Simulation summary

r2SCAN meta-GGA predicts that monoclinic CsPdBr₃ (#15) has a volume of 35.4 Å³ per atom. r2SCAN+rVV10 predicts that rhombohedral Cu₃S₈ (#148) has a volume of 17.0 Å³ per atom. PET-OMAD-S (machine-learned potential) predicts that rhombohedral In₄GaAs₄Sb (#160) has a volume of 28.3 Å³ per atom. DFT (PBEsol) gives hexagonal W₆RuC₇ (#187) a volume of 10.2 Å³ per atom. r2SCAN meta-GGA predicts that tetragonal Ca₃Cu₂Ga (#123) has a volume of 22.8 Å³ per atom. r2SCAN+rVV10 gives orthorhombic C₇H₅CuN₃O₂ (#62) a volume of 10.3 Å³ per atom. r2SCAN meta-GGA predicts that orthorhombic Ba₃O₂(O₂) (#63) has a volume of 19.1 Å³ per atom. r2SCAN meta-GGA predicts that Ag14ZnAl (Amm2) has a volume of 17.0 Å³ per atom. HISS predicts that tetragonal AgCuIn₄ (#123) has a volume of 22.5 Å³ per atom. SG4 gives tetragonal CdSb₂ (#98) (+0.75% biaxial strain in the (110) plane) a volume of 30.5 Å³ per atom. r2SCAN+rVV10 gives cubic Pr₃AlN (#221) a volume of 25.4 Å³ per atom. r2SCAN+rVV10 gives tetragonal Rb₂CuBr₅ (#107) a volume of 32.6 Å³ per atom. GAM predicts that orthorhombic TaMo₃Rh₂Co₂ (#42) has a volume of 14.2 Å³ per atom. r2SCAN meta-GGA predicts that CrNiRuAl (F-43m) has a volume of 12.6 Å³ per atom. r2SCAN meta-GGA predicts that Ba8Ga2Ge (C2/m) has a volume of 43.2 Å³ per atom. r2SCAN meta-GGA gives orthorhombic Pd₈CuGe₂ (#71) a volume of 14.8 Å³ per atom. DFT (PBEsol) predicts that triclinic TiNbMoAl₂ (#2) has a volume of 15.8 Å³ per atom. r2SCAN meta-GGA gives a random mixed crystal of AlTa₀.₆₅Nb₀.₃₅O₄ (#12) a volume of 11.8 Å³ per atom. r2SCAN meta-GGA predicts that monoclinic Cu₂CoSiSe₂Te₂ (#5) (remark: not the ground state) has a volume of 23.3 Å³ per atom. r2SCAN meta-GGA predicts that hexagonal V₄AgCuC₂ (#187) has a volume of 11.9 Å³ per atom. r2SCAN+rVV10 predicts that orthorhombic perovskite PrInO₃ has a volume of 13.7 Å³ per atom. r2SCAN meta-GGA predicts that LaPd5 (P6/mmm) has a volume of 18.4 Å³ per atom. When LaPd5 (P6/mmm) is measured, the volume is 17.97 Å³/atom (diffraction). r2SCAN meta-GGA predicts that orthorhombic Ca₅MgAg₆ (#71) has a volume of 23.9 Å³ per atom. r2SCAN+rVV10 gives rhombohedral Sr₂CuAg (#160) a volume of 33.3 Å³ per atom. optB86b-vdW predicts that MgPd2 (Fd-3m) has a volume of 16.9 Å³ per atom. r2SCAN meta-GGA predicts that Hf2MoMn3 (R-3m) has a volume of 15.6 Å³ per atom. r2SCAN meta-GGA gives Mg5Zr4 (I4/mmm) (-1% biaxial strain in the (110) plane) a volume of 22.5 Å³ per atom. EAM (force field) gives rhombohedral CoNi₂Cu (#166) a volume of 11.2 Å³ per atom. r2SCAN+U+rVV10 predicts that trigonal Rb₃GaCr₂Cl₉ (#164) has a volume of 24.9 Å³ per atom. r2SCAN meta-GGA predicts that tetragonal YNiRhGe₂ (#119) has a volume of 16.8 Å³ per atom. PET-OMat-S (machine-learned potential) gives Ag3MnF7 (Cm) a volume of 15.0 Å³ per atom. r2SCAN+rVV10 predicts that tetragonal CsPt₃In₂Ga₂ (#99) has a volume of 23.6 Å³ per atom.